Calculated properties

| formula | symmetry | theory | result | lab value |
|---|---|---|---|---|
| V5NiPd4 | P4/mmm | r2SCAN | elastic shear modulus 78.0 GPa; E-modulus 202 GPa; Poisson's ratio 0.30; ρ_calc 8.92 g cm⁻³; bulk modulus under hydrostatic loading 165 GPa; A^U 2.3 | - |
| GaSeF | Pnnm | r2SCAN+rVV10 | elastic shear modulus 22.5 GPa; E-modulus 55.6 GPa; Poisson's ratio 0.24; ρ_calc 4.85 g cm⁻³; bulk modulus under hydrostatic loading 32.5 GPa; A^U 0.98 | - |
| BaLa4Mg5 | P4/mmm | r2SCAN | elastic shear modulus 17.6 GPa; E-modulus 43.9 GPa; Poisson's ratio 0.25; ρ_calc 4.05 g cm⁻³; bulk modulus under hydrostatic loading 28.8 GPa; A^U 2.8 | - |
| FePd4Au3 | P4/mmm | r2SCAN | elastic shear modulus 45.3 GPa; E-modulus 125 GPa; Poisson's ratio 0.38; ρ_calc 14.3 g cm⁻³; bulk modulus under hydrostatic loading 171 GPa; A^U 1.6 | - |
| LaYGa4 | I-4m2 | r2SCAN | elastic shear modulus 53.6 GPa; E-modulus 131 GPa; Poisson's ratio 0.22; ρ_calc 6.28 g cm⁻³; bulk modulus under hydrostatic loading 77.6 GPa; A^U 0.21 | - |
| YFe2Ga | Pmma | r2SCAN | elastic shear modulus 54.8 GPa; E-modulus 136 GPa; Poisson's ratio 0.24; ρ_calc 6.55 g cm⁻³; bulk modulus under hydrostatic loading 88.6 GPa; A^U 0.40 | - |
| Sr3MnO4 | Pmmm | r2SCAN | elastic shear modulus 66 GPa; E-modulus 164 GPa | - |
| Sr2Ni4GeP3 | P-4m2 | r2SCAN | elastic shear modulus 60.9 GPa; E-modulus 154 GPa; Poisson's ratio 0.26; ρ_calc 6.07 g cm⁻³; bulk modulus under hydrostatic loading 109 GPa; A^U 0.36 | - |
| Ba2RhPdBi4 | Amm2 | r2SCAN+rVV10 | elastic shear modulus 21.9 GPa; E-modulus 58.1 GPa; Poisson's ratio 0.33; ρ_calc 9.12 g cm⁻³; bulk modulus under hydrostatic loading 56.0 GPa; A^U 0.09 | - |
| BaCu2O2 | I41/amd | r2SCAN+U | elastic shear modulus 23.1 GPa; E-modulus 63 GPa | - |
| YbScAlSi2 | P42/mnm | r2SCAN | elastic shear modulus 69.9 GPa; E-modulus 167 GPa | - |
| Ca2PI | R-3m | r2SCAN+rVV10 | elastic shear modulus 25.1 GPa; E-modulus 61.8 GPa; Poisson's ratio 0.23; ρ_calc 3.38 g cm⁻³; bulk modulus under hydrostatic loading 37.9 GPa; A^U 0.20 | - |
| CaTiV(PO4)3 | Cc | r2SCAN+U | elastic shear modulus 59.5 GPa; E-modulus 156 GPa; Poisson's ratio 0.31; ρ_calc 3.05 g cm⁻³; bulk modulus under hydrostatic loading 136 GPa; A^U 0.06 | - |
| K3CoSn4 | Pmmn | r2SCAN | elastic shear modulus 8 GPa; E-modulus 21 GPa | - |
| CuGa2PN4 | I-42m | r2SCAN | elastic shear modulus 105 GPa; E-modulus 270 GPa | - |
| Pd3Pt3Zn2 | Pmmm | r2SCAN | elastic shear modulus 48.3 GPa; E-modulus 134 GPa; Poisson's ratio 0.39; ρ_calc 14.7 g cm⁻³; bulk modulus under hydrostatic loading 201 GPa; A^U 1.1 | - |
| BaMgAgAs2 | I-4m2 | r2SCAN | elastic shear modulus 21.6 GPa; E-modulus 56.6 GPa; Poisson's ratio 0.31; ρ_calc 5.69 g cm⁻³; bulk modulus under hydrostatic loading 48.1 GPa; A^U 0.98 | - |
| Ti6Al2Ge | P-62m | r2SCAN | elastic shear modulus 63.3 GPa; E-modulus 162 GPa; Poisson's ratio 0.28; ρ_calc 4.55 g cm⁻³; bulk modulus under hydrostatic loading 120 GPa; A^U 0.65 | - |
| ScNi | Pm-3m | r2SCAN | elastic shear modulus 50 GPa; E-modulus 130 GPa | - |
| Y3AgIn3Ge2 | P-62m | r2SCAN | elastic shear modulus 34.5 GPa; E-modulus 90.0 GPa; Poisson's ratio 0.30; ρ_calc 6.98 g cm⁻³; bulk modulus under hydrostatic loading 76.3 GPa; A^U 0.35 | - |
| Y4ScSe5 | I4/mmm | r2SCAN | elastic shear modulus 35.3 GPa; E-modulus 92.9 GPa; Poisson's ratio 0.32; ρ_calc 5.68 g cm⁻³; bulk modulus under hydrostatic loading 84.4 GPa; A^U 2.8 | - |
| RbCeSnSe4 | P4/nbm | r2SCAN | elastic shear modulus 11 GPa; E-modulus 29 GPa | - |
| Al6C3N2 | R-3m | r2SCAN | elastic shear modulus 125 GPa; E-modulus 308 GPa | - |
| M-YTaO4 | - | r2SCAN | elastic shear modulus 76.9 GPa; E-modulus 199 GPa; Poisson's ratio 0.30; ρ_calc 7.53 g cm⁻³; bulk modulus under hydrostatic loading 161 GPa; A^U 0.30 | YTaO4 (P2/c): Young's modulus = 182 GPa (film, nanoindentation); YTaO4 (phase not stated): density = 7.5 g/cm³ (Nb-activated phosphor) |
| C4H10Bi | P21/c | r2SCAN+rVV10 | elastic shear modulus 6.2 GPa; E-modulus 15.5 GPa; Poisson's ratio 0.25; ρ_calc 3.09 g cm⁻³; bulk modulus under hydrostatic loading 9.8 GPa; A^U 0.49 | - |
| η-UO3 | - | r2SCAN | elastic shear modulus 49.4 GPa; E-modulus 125 GPa; Poisson's ratio 0.26; ρ_calc 8.80 g cm⁻³; bulk modulus under hydrostatic loading 86.8 GPa; A^U 0.74 | density = 8.85 g/cm³ (η, X-ray) |
| VW2B4 | Immm | r2SCAN | elastic shear modulus 220 GPa; E-modulus 538 GPa; Poisson's ratio 0.23; ρ_calc 11.8 g cm⁻³; bulk modulus under hydrostatic loading 325 GPa; A^U 0.18 | - |
| Rb4Cu3Cl10 | I4/mmm | r2SCAN+rVV10 | elastic shear modulus 13.6 GPa; E-modulus 36.1 GPa; Poisson's ratio 0.33; ρ_calc 3.61 g cm⁻³; bulk modulus under hydrostatic loading 35.5 GPa; A^U 0.85 | - |
| Co2Ni5 | C2/c | r2SCAN | elastic shear modulus 90.1 GPa; E-modulus 238 GPa; Poisson's ratio 0.32; ρ_calc 9.23 g cm⁻³; bulk modulus under hydrostatic loading 222 GPa; A^U 0.41 | - |
| ilmenite-type CaSnO3 | - | r2SCAN | elastic shear modulus 61 GPa; E-modulus 160 GPa | CaSnO3 (Pnma): shear modulus = 89.3 GPa (powder, ultrasonic interferometry) |
| Mn2HfO6 | P-31m | r2SCAN | elastic shear modulus 125 GPa; E-modulus 321 GPa | - |
| V3SnC2 | P63/mmc | r2SCAN | elastic shear modulus 102 GPa; E-modulus 259 GPa; Poisson's ratio 0.27; ρ_calc 6.88 g cm⁻³; bulk modulus under hydrostatic loading 190 GPa; A^U 0.06 | - |